| compound | space group | case | functional | remark | result | lab value |
|---|---|---|---|---|---|---|
| Cs2Sb3O(PO4)3 | P-1 | - | r²SCAN | - | hull distance 0.0 meV per atom; crystal binding energy relative to isolated atoms 4.79 eV per atom; mass density 4.21 g/cm³; formation energy with SOC -2.110 eV per atom | - |
| As3Mo4 | C2/m, No. 12 | - | r²SCAN | - | E_f -0.16 eV per atom | - |
| FeZn | Pmma | - | r²SCAN | - | Vzz(Fe) 2.49 ×10²¹ V/m²; quadrupole asymmetry parameter for iron 0.04; Vzz(Zn) 2.04 ×10²¹ V/m²; quadrupole asymmetry parameter for zinc 0.36; unsigned quadrupole coupling constant (QCC) of Zn 6.02 MHz; highest nuclear quadrupole resonance frequency of zinc 1.76 MHz | - |
| Zn2VO4 | C2/m | (100) surface, 10.2 Å film | PET-OMat-S (machine-learned potential) | - | γ_surf 0.46 J/m^2 | - |
| ZnSnO3 | - | sheet, two layers, parallel, O over a deeper O | r²SCAN+rVV10 | doubtful | work function φ 5.53 eV | - |
| Cu3Nb2O8 | P-1, No. 2 | evaluated at temperature T = 300 K | r²SCAN | - | κL 7.3 W m⁻¹ K⁻¹; kL (no isotope scattering) 7.4 W m⁻¹ K⁻¹; lattice thermal conductivity at a crystallite size of 100 nm 4.9 W m⁻¹ K⁻¹; phonon thermal diffusivity Dph 2.6 mm²/s; constant-volume volumetric heat capacity ρc_v 2.78 MJ/(m³ K); heat-capacity-weighted anharmonic linewidth-to-frequency ratio in percent 2.3 | thermal conductivity = 6.1 W/(m K) (polycrystal, 95% dense, 295 K, xenon flash) |
| Hägg carbide (C2Fe5) | - | - | r²SCAN | - | E_f 0.17 eV per atom | - |
| AlCaKTe3 | Cmcm, No. 63 | - | r²SCAN+rVV10 | - | mean atomic volume 34.1 Å³ per atom | - |
| CsCu5Se3(100) surface | Pmma, No. 51 | 14.9 Å thick | r²SCAN | - | surface electron affinity (EA) 4.14 eV | - |
| sapphire (alumina) | - | O self-interstitial next to the O self-interstitial (O_i–O_i) | HSE06 | O_i–O_i(-4) may not be converged; shallow levels aren't counted | minimum stable charge -4 e | - |
| GaLaP | C2/m, No. 12 | - | r²SCAN+rVV10 | - | average atomic basin volume of lanthanum from Bader analysis 22.2 Å^3; average atomic basin volume of gallium from Bader analysis 23.5 Å^3; average atomic basin volume of phosphorus from Bader analysis 28.7 Å^3 | - |
| Ba7In2Se6F8 | C2/m | neutral F vacancy, site 4i at 0.38 0 0.84, F-rich | r²SCAN | - | defect formation enthalpy ΔHf 4.88 eV | - |
| Sc3Au2Zn | P4/mmm | - | SevenNet-l3i5 (machine-learned potential) | - | frequency of the lowest Γ-point optical mode (negative values denote imaginary frequencies) 51.93 cm⁻¹ | - |
| tungsten ditelluride | P-6m2, No. 187 | - | HSE06 + spin-orbit coupling | - | intrinsic a-axis conductivity normalised by the relaxation time τ at 600 K 0.0011 ×10¹⁸ per Ω m s; intrinsic a-axis conductivity normalised by the relaxation time τ at 900 K 0.045 ×10¹⁸ per Ω m s | - |
| cobalt pyrovanadate | Fdd2, No. 43 | - | r²SCAN+U | - | bulk modulus B 84 GPa | - |
| AgCu | P6/mmm, No. 191 | - | optB86b-vdW | without LO-TO splitting | highest Γ-point phonon frequency 246 cm⁻¹ | - |
| Al3Co3Si | R-3m, No. 166 | neutral Si-site vacancy (V_Si), 28-atom supercell, elemental reference states | PET-OMat-S (machine-learned potential) | - | defect formation enthalpy ΔHf 2.16 eV | - |
| Hf2NbSi2Ta | Immm, No. 71 | - | HSE06 | - | calculated E_gap 0.00 eV | - |
| Y2ZnSnGe | Pmmn | - | r²SCAN | - | Im ε_inter at ħω = 3 eV 11; Im ε_inter at ħω = 5 eV 10 | - |
| Cu2GaZr | Fm-3m, No. 225 | - | PET-OMAD-S (machine-learned potential) | - | E_f -0.34 eV per atom | - |
| Fe2Ga9La | P6/mmm, No. 191 | - | r²SCAN | - | magnetic moment 0.00 μB/atom | - |
| Ag3S2SbSe2 | C2, No. 5 | antisite Sb on the Ag sublattice (Sb_Ag), Wyckoff position 2a (0, 0, 0) | r²SCAN+rVV10 with HSE06 band edges | further charges may be stable; From another starting structure this defect rearranged the whole cell, so a lower form exists, its energies are upper limits, and its levels may be wrong | E_ZPL (electron capture, initial charge +2) 0.63 eV; relaxation energy E_rel (electron capture, initial charge +2) 0.19 eV; mean phonon energy Eph for capture of an electron by the +2 charge state 14 meV; lower bound on the Huang–Rhys factor S for electron capture in charge state +2 13.2; classical nonradiative multiphonon (NMP) barrier for electron capture in charge state +2 0.26 eV; luminescence peak if a centre of charge +2 captures an electron radiatively 0.44 eV | - |
| CsO8V2W | P-3m1, No. 164 | - | r²SCAN+U | - | width of the hyperbolic region 0.32 eV; average interband contribution to Im(ε) in the 800–2500 nm range 2.7 | - |
| AsScTe3 | C2/m, No. 12 | temperature: 600, bands: hse06, carriers: holes, doping: 19 | r²SCAN's bands fitted to HSE06's (with spin-orbit coupling) | - | input bandgap (HSE06+SOC) 0.32 eV | - |